Experiment gives unstrained H2Ti (Fm-3m) a resistivity of 71 μΩ cm (polycrystal, 298 K, AC impedance at 10 Hz). DFT (PBEsol) gives fluorite-type H₂Ti (+2% biaxial strain in the (001) plane) an electron-phonon resistivity at 300 K of 32.4 μΩ·cm.